DFT results

Mn4O5(OH)3 in P1 was studied in r²SCAN+U, where its bulk modulus B_0 equals 158 GPa. Bi2CoO4 in P-421c was studied in r²SCAN+U, where its bulk modulus B_0 equals 53 GPa. Within r²SCAN+U, brannerite-type manganese metavanadate is found to have a bulk modulus B_0 of 79 GPa. Nb5AlSn2 in I4/mcm was studied in DFT-r2SCAN, where its bulk modulus B_0 equals 165 GPa. Within r²SCAN+rVV10, ilmenite-type lithium metaarsenate in R-3 is found to have a bulk modulus B_0 of 112 GPa. V4Mo3Tc in R-3m was studied in DFT-r2SCAN, where its bulk modulus B_0 equals 246 GPa. Zn3SeTeS in Cc was studied in Stillinger-Weber (force field), where its bulk modulus B_0 equals 81 GPa. Within DFT-r2SCAN, monoclinic RbH2PO4 in P21/c is found to have a bulk modulus B_0 of 26 GPa. Within PET-OMAD-S (machine-learned potential), Sr3AlO in Pm-3m is found to have a bulk modulus B_0 of 42 GPa. Within PET-OMat-S (machine-learned potential), ZrTaAlC in P63mc is found to have a bulk modulus B_0 of 148 GPa. Within DFT-r2SCAN, MgNi6P4 in P-6m2 is found to have a bulk modulus B_0 of 181 GPa. Within DFT-PBEsol, La2PdIrIn4 in Amm2 is found to have a bulk modulus B_0 of 88 GPa. TiCu4ZnIn2 in P4/mmm was studied in DFT-r2SCAN, where its bulk modulus B_0 equals 119 GPa. Within r²SCAN+rVV10, Ce2NiRh3 in R-3m is found to have a bulk modulus B_0 of 166 GPa. CaZnO2 in Pna2_1 was studied in DFT-r2SCAN, where its bulk modulus B_0 equals 87 GPa. Fe4Co2GeSi in P-4m2 was studied in DFT-r2SCAN, where its bulk modulus B_0 equals 193 GPa. Within DFT-r2SCAN, Pt4AlSi in P4/mmm is found to have a bulk modulus B_0 of 212 GPa. pyrochlore ytterbium titanate was studied in r²SCAN+D3, where its bulk modulus B_0 equals 208 GPa. In experiments on Yb2Ti2O7 (Fd-3m), the bulk modulus is 219 GPa (high-pressure X-ray diffraction). SrCu2GaF8 in P-1 was studied in DFT-r2SCAN, where its bulk modulus B_0 equals 46 GPa. Within r²SCAN+rVV10, CuC10N2H6I4Cl2 in P-1 is found to have a bulk modulus B_0 of 12 GPa. Within DFT-r2SCAN, Mg3ReN4 in Pmn2_1 is found to have a bulk modulus B_0 of 127 GPa. K2NiF4-type Sr2CoO4 was studied in DFT-r2SCAN, where its bulk modulus B_0 equals 130 GPa. Within DFT-r2SCAN, La2IrPt in P-3m1 is found to have a bulk modulus B_0 of 94 GPa. Within DFT-r2SCAN, CaY5Mg6 in Immm is found to have a bulk modulus B_0 of 41 GPa.